Na2CdI4 in I-42m
functional: HSEsol
theoretical bandgap energy: 4.2 eV

ordered AlP0.5As0.5 in R3m, V_Al^0 (next to 3 As and 1 P), calculated in a cell of 52 atoms
functional: DFT (PBEsol)
highest spin moment of any atom: 0.107 Bohr magnetons

Nb2Mo2SeS5 in Pm
functional: LAK
remark: doubtful: it includes the strain energy of another functional's geometry
ΔHf: -1.0 eV atom⁻¹

1T-IrTe2
functional: r2SCAN+rVV10
mean atomic volume: 24 Å³ per atom
expt.: IrTe2 (C2): volume 23.77 Å³/atom (100 K, diffraction)

Mg6In2Sn in P-62m
functional: r2SCAN meta-GGA
theoretical density: 4.02 g/cm3
energy relative to the most stable decomposition products: 46 meV/atom
cohesive energy (E_coh): 2.16 eV atom⁻¹
DOS(EF): 0.34 per eV per atom

LiYSi in P-62m
functional: r2SCAN meta-GGA
total magnetic moment per atom: 0.0 μB per atom

ordered AgTe0.25S1.75 in Pm
functional: r2SCAN meta-GGA
ΔHf: -0.1 eV atom⁻¹

HgO in P3_221, -0.75% [1-100] uniaxial strain
functional: MACE-MPA-0+D3(BJ) (machine-learned potential)
mean atomic volume: 17 Å³ per atom
expt.: unstrained HgO (Imm2): volume 16.13 Å³/atom (diffraction)

CsCl-type TaMo
functional: DFT (PBE)
mean atomic volume: 17 Å³ per atom

YFe3Co2 in P6/mmm
functional: DFT (PBE)
theoretical density: 7.19 g/cm3
energy relative to the most stable decomposition products: 14 meV/atom
cohesive energy (E_coh): 4.92 eV atom⁻¹
DOS(EF): 0.98 per eV per atom

Au2PdSn in P-6m2
functional: DFT (PBEsol)
remark: without LO-TO splitting
maximum zone-center phonon frequency (no LO-TO splitting): 172 cm-1

AlPO4 in I-4
functional: HSE06 hybrid DFT
theoretical direct gap Eg^dir: 7.66 eV

AuCuGe2 in P-3m1
functional: PET-MAD-S 1.6 (machine-learned potential)
lowest ω_opt(Γ) (< 0 if imaginary): 75.62 cm-1

ThHf in Pnma
functional: r2SCAN meta-GGA
ΔHf: 0.1 eV atom⁻¹

BaNiC2 in Amm2
functional: r2SCAN+rVV10
bulk modulus: 99 GPa

galena (PbS) in Fm-3m
functional: GW (G0W0@PBE)
theoretical direct band gap: 0.609 eV
expt.: smallest direct gap 0.41 eV (rocksalt, 300 K)

MnBe2 in Fd-3m
functional: r2SCAN meta-GGA
ΔHf: -0.2 eV atom⁻¹

WMoRhAl5 in P4/mmm
functional: r2SCAN meta-GGA
bulk modulus: 171 GPa

ZrSn2S6 in C2/m, sheet, 2 layers
functional: DFT-LDA
energy of cleavage: 0.2 J m-2

BiSbSTe2 in R3m
functional: PBE+D3(BJ)
C13: 27.35 GPa
C33: 48.98 GPa
C44: 34.38 GPa
Poisson's ratio (Voigt–Reuss–Hill average): 0.251

Sn2Ta2O7 in I4_1md
functional: r2SCAN with independent particles and HSE06's gap, at 589 nm
birefringence Δn at 589 nm for a photon energy below the direct gap: 0.075
refractive index at 589 nm (for photon energies below the direct gap): 2.58

B2 RuAl in Pm-3m
functional: DFT (PBEsol)
remark: without LO-TO splitting
maximum zone-center phonon frequency (no LO-TO splitting): 322 cm-1

Sb2SiS3F4 in R3
functional: r2SCAN+rVV10
mean atomic volume: 21 Å³ per atom

Li3AuRe4O8F16 in Pmm2
functional: r2SCAN+rVV10
total magnetic moment per atom: 0.0 μB per atom

LaCuGe in P-6m2
functional: r2SCAN meta-GGA
theoretical density: 6.91 g/cm3
energy relative to the most stable decomposition products: 23 meV/atom
cohesive energy (E_coh): 4.62 eV atom⁻¹
DOS(EF): 0.45 per eV per atom

Rh3TlInSe2 in R-3m
functional: r2SCAN meta-GGA
ΔHf: -0.4 eV atom⁻¹

La2CrMoO6 in R-3
functional: r2SCAN meta-GGA
ΔHf: -3.0 eV atom⁻¹

rock-salt MgTe
functional: HSE06 hybrid DFT
total magnetic moment per atom: 0.0 μB per atom

ZnSe in P-3m1
functional: r2SCAN+rVV10
ΔHf: -0.7 eV atom⁻¹
expt.: ZnSe (α, F-43m): formation enthalpy -170.5 kJ/mol (298.15 K, third-law evaluation, transpiration vapour pressure)

CaBe(CO3)2 in C222_1
functional: HSE06 hybrid DFT
ΔHf: -2.2 eV atom⁻¹

theta-TaN in P-6m2
functional: PET-OMAD-S (machine-learned potential)
ΔHf: -1.4 eV atom⁻¹
expt.: TaN (phase not stated): formation enthalpy -252.4 kJ/mol (298 K)

LiMnF4 in P2_1/c
functional: DFT (PBE)
ΔHf: -2.6 eV atom⁻¹